Experimental results

formula, source, unit-cell volume
"EuH4C6N2O7 (C2/c, Z = 8, 293 K, diffraction)", measured, "1863 Å³, or 11.65 Å³ per atom"
"Nb (Im-3m, 2 atoms per cell, powder X-ray diffraction)", measured, "35.96 Å³, or 17.98 Å³ per atom"